DFT results

[DFT (LDA)] akimotoite (MgSiO3) in R-3: shear modulus (isotropic average) = 134 GPa, isotropic Young's modulus = 332 GPa, isotropic Poisson's ratio = 0.243, elastic modulus C11 = 462 GPa, elastic modulus C12 = 156 GPa, elastic modulus C13 = 88.4 GPa; vs observed: shear modulus = 132 GPa (ilmenite, 298 K, Voigt-Reuss-Hill average), Poisson's ratio = 0.24 (akimotoite), C11 = 472 GPa (ilmenite structure, 298 K), C12 = 153 GPa (single crystal, Brillouin spectroscopy at room conditions), C13 = 70 GPa (ilmenite structure, 298 K); MgSiO3 (phase not stated): Young's modulus = 90 GPa (ceramic)
[DFT-PBE] modified-fluorite ruthenium dioxide: shear modulus (isotropic average) = 150 GPa, isotropic Young's modulus = 381 GPa, isotropic Poisson's ratio = 0.274, elastic modulus C11 = 462 GPa, elastic modulus C12 = 190 GPa, elastic modulus C13 = 190 GPa